First-principles data

Q: What does r²SCAN+rVV10 give for C9H18O5 [P21]?
A: The electron DOS effective mass is 2.7 m₀, the conduction-band effective DOS at room temperature is 1.1e+20 cm⁻³, the energy of the next conduction band above the lowest one is 0.00 eV, the hole eff. mass is 7.1 m₀, the DOS effective mass m*_DOS (holes) is 5.8 m₀ and the effective density of states for holes at room temperature is 3.5e+20 cm⁻³.

Q: What does r²SCAN with HSE06's shift give for a-Si0.5Al0.35Y0.15O1.23N0.347 (remark: a learned potential made the glass)?
A: The computed Tauc gap is 5.23 eV and the refractive index at 633 nm is 1.767.

Task: estimate the r²SCAN+rVV10 with HSE06 band edges result for V3Sn(110) on top of SrTiO3(110) (remark: this method failed a lab check: a barrier's change between two metals on one substrate).
Answer: Schottky barrier to the conduction band 0.09 eV and Schottky barrier to the valence band 3.25 eV

Task: estimate the r2SCAN meta-GGA result for CuAgZnAl [P4mm].
Answer: Cu 3d PDOS per atom integrated over occupied states 9.8, band center ε_3d − EF of occupied Cu states -4.08 eV, Ag 4d PDOS per atom integrated over occupied states 9.8, band center ε_4d − EF of occupied Ag states -5.93 eV, Zn 3d PDOS per atom integrated over occupied states 10 and band center ε_3d − EF of occupied Zn states -8.04 eV

Task: estimate the r²SCAN+U result for C1 Ce1 Na2 O7 P1 [P21/m, #11].
Answer: phosphorus electric field gradient (Vzz) -1.29 ×10²¹ V/m² and (Vxx − Vyy)/Vzz at the P site 0.91

Q: What does r2SCAN meta-GGA give for Al on the Ga site complexed with H in an interstitial position in Ga1 N1?
A: The metastable (1-/0) acceptor level above the valence band is 1.38 eV.

Q: What does DFT (PBEsol) give for Cu1 Ni4 Pt5 [P4/mmm, #123]?
A: The density of states N(E) averaged over approximately EF ± 0.2 eV is 1.370 states/eV per atom, the spin polarization near the Fermi level is -40.97 %, the Hill shear modulus is 97.40 GPa, the Hill-averaged Young's modulus is 258.0 GPa, the elastic modulus C11 is 405.2 GPa and the elastic modulus C12 is 156.0 GPa.

Task: estimate the r²SCAN+rVV10 result for B2 Ba1 O4 [P21/c, #14].
Answer: magnetization M 0.00 μB/atom

Task: estimate the HSE06 hybrid DFT result for Al2 S1 Se2 [Cm, #8].
Answer: computed electronic band gap 2.30 eV

Q: What does HSE06 hybrid DFT give for C on the Al site complexed with Zn on the Al site in corundum (Al2O3) (remark: C_Al–Zn_Al(-3) has rearranged away from the named sites; the host may rearrange around C_Al–Zn_Al(-3))?
A: The net magnetic moment of the defect with charge -3 is 1 μ_B.

Task: estimate the r²SCAN+U result for Na2 O13 P2 V3 [Pccn, #56].
Answer: V 3d PDOS per atom integrated over occupied states 2.9, occupied V 3d band center relative to the valence band maximum -4.37 eV, P 3p PDOS per atom integrated over occupied states 1.0, occupied P 3p band center relative to the valence band maximum -6.64 eV, O 2p PDOS per atom integrated over occupied states 4.9 and occupied O 2p band center relative to the valence band maximum -4.00 eV

Q: What does r2SCAN meta-GGA give for F7 Pt1 Sm1 [P21/c, #14]?
A: The mh* (7° from a*) is 5.5 m₀, the effective mass of holes in the b direction is 10 m₀ and the hole effective mass at 7 degrees from the crystallographic c direction is 13 m₀.

Task: estimate the r2SCAN meta-GGA result for NaAg2AcF8 [I422].
Answer: ⟨q_Bader⟩(Na) 0.92 e, ⟨q_Bader⟩(Ag) 1.26 e, ⟨q_Bader⟩(Ac) 2.50 e and ⟨q_Bader⟩(F) -0.74 e

Q: What does revTPSS give for seligmannite (PbCuAsS3)?
A: The length of lattice vector a is 7.693 Å, the lattice constant b is 8.025 Å and the c-axis lattice parameter is 8.625 Å.
Measurements on it find a = 7.634 Å (X-ray back-reflection, on the paper's own axes).

Task: estimate the DFT-LDA result for B1 Cd1 Li1 N2 [I-4m2, #119] (on the lattice of LiMgBN2).
Answer: direction-averaged hole mass mh (harmonic mean) 0.867 m₀, elastic modulus C11 139.9 GPa, elastic modulus C12 164.6 GPa, elastic modulus C13 160.7 GPa and elastic modulus C33 213.8 GPa

Task: estimate the r2SCAN meta-GGA result for Ag1 O8 S2 Tl1 [C2/m, #12].
Answer: thallium electric field gradient (Vzz) -2.31 ×10²¹ V/m², (Vxx − Vyy)/Vzz at the Tl site 0.10, silver electric field gradient (Vzz) -4.81 ×10²¹ V/m², (Vxx − Vyy)/Vzz at the Ag site 0.55, sulfur electric field gradient (Vzz) -2.81 ×10²¹ V/m² and (Vxx − Vyy)/Vzz at the S site 0.04